Simulation summary

With r²SCAN+D4, we obtain for Rb3Na3Cd6AsP5 (P31m) a calculated lowest direct band-gap energy E_dir of 0.628 eV.

Calculations on tetragonal AgCd₂AlS₄ (I4̄2m, No. 121) with HSE03 yield a calculated lowest direct band-gap energy E_dir of 2.295 eV.

With revTPSS, we obtain for monoclinic ordered In₀.₅Al₀.₂₅Ga₀.₂₅P₀.₅Sb₀.₅ (Cm, No. 8) (ε_biax = -2.4% in the (010) plane, all other strains zero) a calculated lowest direct band-gap energy E_dir of 0.796 eV.

Calculations on monoclinic AgAuS (P2₁/m, No. 11) (+2% (100) biaxial strain) with r²SCAN+D3(BJ) yield a calculated lowest direct band-gap energy E_dir of 0.365 eV.

With HSEsol, we obtain for KLiO (Cmce) a calculated lowest direct band-gap energy E_dir of 3.931 eV.

With SOGGA, we obtain for Ga5Al2N7 (Imm2) (Imm2 order with 48% unlike pairs) a calculated lowest direct band-gap energy E_dir of 2.217 eV.

Calculations on tetragonal Ba₂InO₃Br (P4/nmm, No. 129) with hybrid DFT (HSE06) yield a calculated lowest direct band-gap energy E_dir of 3.777 eV and a hole effective mass mh* harmonically averaged over directions of 0.821 m0.

With DFT (PBEsol), we obtain for CdZn3Ge2O8 (R-3m) a calculated lowest direct band-gap energy E_dir of 1.065 eV.

With DSH, we obtain for MgZnSeTe (R3m) (-1.6% biaxial strain in the (0001) plane) a calculated lowest direct band-gap energy E_dir of 2.842 eV.

With HSE06+D3(BJ), we obtain for monoclinic C₂N₄O₄S₃ (C2/c, No. 15) a calculated lowest direct band-gap energy E_dir of 2.640 eV and a hole effective mass mh* harmonically averaged over directions of 2.774 m0.

With hybrid DFT (HSE06), we obtain for fergusonite yttrium orthotantalate (C2/c, No. 15) (pressure: 1.5 GPa) a calculated lowest direct band-gap energy E_dir of 5.906 eV. In experiments on YTaO4 (C2/c) at ambient pressure, the optical gap is 5.0 eV (single crystal, absorption edge from Tauc plots of polarized transmittance).

Calculations on GaAl4N5 (Imm2) with DFT (PBEsol) yield a calculated lowest direct band-gap energy E_dir of 3.093 eV.

With hybrid DFT (HSE06), we obtain for rhombohedral ordered Mg₀.₅Hg₀.₂₅Zn₀.₂₅S (R3m, No. 160) a calculated lowest direct band-gap energy E_dir of 2.168 eV.

With hybrid DFT (HSE06), we obtain for orthorhombic Pb₂Ge₃SeTe₄ (Imm2, No. 44) a calculated lowest direct band-gap energy E_dir of 0.922 eV and a hole effective mass mh* harmonically averaged over directions of 0.228 m0.

With r²SCAN0, we obtain for rhombohedral Pb₃CdSTe₃ (R3m, No. 160) a calculated lowest direct band-gap energy E_dir of 1.912 eV.

With hybrid DFT (HSE06), we obtain for orthorhombic Au₃VS₂Te₂ (Cmm2, No. 35) a calculated lowest direct band-gap energy E_dir of 1.301 eV.